Simulation summary

When Lu$_{2}$SCl$_{4}$ in Pnna is calculated with an estimate of Ce³⁺'s light (PBEsol ΔSCF and a learned potential's force constants), the estimated spectral width of each of the two luminescence bands of trivalent cerium at 300 K is 230 meV.